orthorhombic TaVCo2As2 (Pmn21, No. 31); DFT (r2SCAN); atomic volume: 13 Å³ per atom
UOSe (P4/nmm); DFT (r2SCAN); mass per unit volume: 10.22 g/cm3; energy of cohesion: 6.30 eV per atom [measured: density 10.4 g/cm³ (tetragonal)]
trigonal GaBPSb (P3m1, No. 156), (0001) plane strained biaxially by +2%; GLLB-SC; hole conductivity effective mass (directional harmonic mean): 0.219 m_0
rhombohedral RbKO (R-3m, No. 166); vdW-DF3-opt2; atomic volume: 26 Å³ per atom
ThMnSnN (P21/m); r²SCAN+rVV10; atomic volume: 21 Å³ per atom
Ag2GeS3 (Cmc21); hybrid DFT (HSE06); theoretical minimum direct energy gap: 1.86 eV; mass per unit volume: 4.69 g/cm3 [measured: smallest direct gap 2.13 eV (powder, UV-vis diffuse reflectance), density 4.828 g/cm³ (orthorhombic, calculated from lattice parameters, X-ray)]
B2NP (P-4m2), +4.5% uniaxial strain along [001], other dimensions held; DFT (PBE); ΔE vs. the undeformed cell: 26.26 meV/atom; σ (uniaxial, tension positive): 20.93 GPa
rhombohedral Li4AuH3 (R-3m, No. 166); DFT (r2SCAN); width of the transparency window above the lowest plasmon: 0.00 eV; spectral bandwidth of optical hyperbolicity: 1.86 eV; chroma C*: 36; CIELAB L*: 65; color coordinate a*: 16; CIE b*: 32
tetragonal titanium monotelluride (P4/nmm, No. 129); DFT (r2SCAN); enthalpy of formation: -0.6 eV per atom
TlMnSe2 (P63/mmc); DFT (r2SCAN); decomposition energy (negative if stable): 2 meV/atom
monoclinic WSSe (Pm, No. 6), two-dimensional crystal, 2-layer stack; PBE+D3(BJ); cleavage energy: 0.6 J m-2
tetragonal SrMg4 (I4/mmm, No. 139); DFT (r2SCAN); atomic volume: 30 Å³ per atom [measured: SrMg4 (P63/mmc): volume 30.15 Å³/atom (diffraction)]
tetragonal hafnium silicon selenide (P4/nmm, No. 129); r²SCAN+rVV10; theoretical band gap: 0.0 eV
monoclinic K2Ta3Se9 (Cm, No. 8); DFT (r2SCAN); atomic volume: 31 Å³ per atom
Mg2P2Se6 (P-31m), temperature: 300, carriers: holes, doping: 19; DFT (r2SCAN); μ_h (AMSET, 300 K, second-best axis): 52 cm²/(V s); ratio of POP to total scattering rate for holes in the pristine crystal at T = 300 K: 99 %; Fröhlich scattering rate for holes in the pristine material at 300 K: 54.0 per ps; hole mobility at p = 10¹⁹ cm⁻³ and 300 K (AMSET): 33 cm²/(V s); AMSET electrical conductivity at 300 K for a hole concentration of 10¹⁹ cm⁻³: 53 S/cm; peak p-type ZT at 300 K with an assumed lattice thermal conductivity: 0.30
monoclinic Mo2Te3S (Cm, No. 8), two-dimensional crystal, 1L; r²SCAN+rVV10; cleavage energy: 0.4 J m-2